| formula | space group | case | functional | remark | result | observed |
|---|---|---|---|---|---|---|
| CaMgTi₂O₆ | R3 | - | r²SCAN | - | B0 159 GPa | - |
| CoRh2Se4 | C2/m | (100) surface, ending in half a plane of Co over 2 Se | r²SCAN | - | site-projected magnetic moment of the outermost Co atoms 2.18 μ_B | - |
| LaIrSb | I41md | - | r2SCAN+rVV10 | - | ΔHf -1.0 eV atom⁻¹ | - |
| VTaNb | P3m1 | on the lattice of TiTaNb | GGA-PBEsol | - | DOS within ~0.2 eV of EF 1.647 states/eV per atom; Fermi-surface average of vF 2.904 10⁵ m/s; direction-averaged Drude plasma frequency 5.851 eV; Drude plasma frequency for light polarized in the basal plane 5.678 eV; free-carrier plasma energy in the c direction 6.181 eV; product of resistivity and electron mean free path, averaged over directions 5.907 10⁻¹⁶ Ω m² | - |
| BaCaNi₂Si₂ | P4mm | - | HSE06 | - | calculated VBM–CBM gap 0.0 eV | - |
| Rb₂(NH₃)₂C₂ | C2/m | - | r²SCAN | - | band-gap shift per unit pressure 79.0 meV/GPa; calculated band-gap deformation potential dE_g/d ln V -1.30 eV; calculated volume deformation potential of the minimum direct band gap -1.27 eV; bulk modulus (K) 16.4 GPa | - |
| KB3H8 | Cmcm | - | r2SCAN shifted to the HSE06 gap | - | photon energy at which the direct absorption coefficient reaches 1 μm⁻¹ 7.41 eV; calculated absorption edge offset above Eg 0.41 eV; photon energy at which the direct absorption coefficient reaches 10 μm⁻¹ 7.58 eV; α_direct at λ = 589 nm 0.00 per μm; maximum theoretical PV efficiency for a 0.5-micrometer-thick absorber (direct absorption only) 0.0 % | - |
| Ca₂AlF₇ | Pnma | - | r²SCAN | - | electron polaron coupling constant α 4.15; polaron binding energy E_pol (electron) 249 meV; m*_pol (electron) 1.6 m₀; effective LO phonon energy ħω_LO 56 meV | - |
| CaY₃Mg₈ | P3m1 | - | r²SCAN | - | ρλ product along the least favorable axis 27.5 ×10⁻¹⁶ Ω m² | - |
| LiCaMoF₆ | P4₂nm | - | HSE06 | - | calculated smallest valence-to-conduction band separation at the same k-point 5.10 eV | - |
| arsenic trioxide | R3m | -1% uniaxial strain along [1-100] | LDA | doubtful: it relaxed to a cell whose proportions differ from the given one's by over 8% | mean atomic volume 16 Å³ per atom | unstrained As2O3 (P21/c): volume = 15.74 Å³/atom (diffraction) |
| LaAu₂Ge₂ | P4/nmm | neutral Ge vacancy defect (Vac_Ge) (5-fold site), 30-atom cell | HSE06 | - | DOS within ~0.4 eV of EF 0.334 states/eV per atom | - |